Calculated properties

r2SCAN predicts that CdLiPS₄ in I4̄, #82 has an avg. Bader vol. (Li) of 3.7 Å^3, an avg. Bader vol. (Cd) of 20.1 Å^3, an avg. Bader vol. (P) of 10.3 Å^3 and an avg. Bader vol. (S) of 32.2 Å^3.

r2SCAN+SOC gives β-Ti3Au in Pm-3n an average volume per atom of 16.4 A^3/atom. Experimentally, Ti3Au (Pm-3n) has a volume of 16.54 Å³/atom (diffraction).

BEEF-vdW gives FeSi-type RuGe (under uniaxial strain of +2% in the [111] direction, other dimensions fixed) a min. optical phonon freq. at Γ (imag. as negative) of 112.8 cm-1.

r2SCAN gives BeCsAsO₄ in Pna2₁, #33 a Pugh ratio (K/G) of 1.80, a longitudinal wave velocity of 4.74 km/s, a shear wave velocity of 2.68 km/s, an average elastic wave velocity vm of 2.98 km/s, a Debye temperature (ΘD) of 357 K and a theoretical minimum κL of 0.91 W/(m K).

HSE06 predicts that O vacancy in amorphous Nb2O5 (remark: this method missed its lab check; a learned potential made the glass; only 2 of 6 sites gave a value) has a standard deviation over sites of the vertical charge transition level above the VBM, charge 0 to +1 of 0.22 eV.

r2SCAN+rVV10 predicts that LiSb2 in Fm-3m has an average volume per atom of 23.9 A^3/atom.

r2SCAN+SOC predicts that ThCe₂Ca₃P₆ in C2/m, #12 has a spin splitting of the valence band of 0.00 meV, a linear-in-k valence-band spin-splitting parameter of 0.00 eV Å, a conduction-band spin splitting of 0.00 meV and a linear spin-splitting coefficient of the conduction band of 0.00 eV Å.

r2SCAN gives CsBiUO6 in Imma an EFG tensor eigenvalue Vzz for Cs of 1.31 ×10²¹ V/m², a Cs-site field-gradient asymmetry parameter of 0.23, a modulus of the cesium nuclear quadrupole coupling e²Qq/h of 0.109 MHz, a max. NQR freq. (Cs) of 0.023 MHz, an EFG tensor eigenvalue Vzz for Bi of -13.7 ×10²¹ V/m² and a Bi-site field-gradient asymmetry parameter of 0.09.

r2SCAN predicts that Nb4InC3 in P63/mmc has a minimum Nb–C interatomic distance of 2.17 Å and a minimum Nb–In interatomic distance of 3.06 Å.

r2SCAN+rVV10 gives CsRb2TlAt4 in R-3m an average volume per atom of 44.5 A^3/atom.

r2SCAN+U+rVV10 gives rozenite (FeSO₄·4H₂O) (remark: the magnetic order is undecided) a net magnetic moment μ of 0.00 Bohr magnetons per atom.

r2SCAN+rVV10 gives Ge₂TeSe₆ in C2/m, #12 a mean bond length between the Ge site and its 6 nearest neighbours of 2.580 Å.

HSEsol gives alpha-AgGaO2 in R-3m a rigidity modulus μ of the isotropic aggregate of 51.1 GPa, an E_iso of 139 GPa, an aggregate Poisson's ratio of 0.364, an elastic modulus C11 of 272 GPa, an elastic modulus C12 of 98.5 GPa and an elastic modulus C13 of 88.0 GPa.

r2SCAN predicts that VRu2Be in P4/mmm has a modulus of the ruthenium nuclear quadrupole coupling e²Qq/h of 57.5 MHz, a max. NQR freq. (Ru) of 17.2 MHz and an EFG tensor eigenvalue Vzz for Be of -0.03 ×10²¹ V/m².

r2SCAN+U gives CoMg₆O₈ in Fm3̄m, #225 an average volume per atom of 9.7 A^3/atom.

r2SCAN+rVV10 predicts that Y₆SbTe₅ in C2/m, #12 has a product of resistivity and electron mean free path along the least favourable axis of 18.7 ×10⁻¹⁶ Ω m².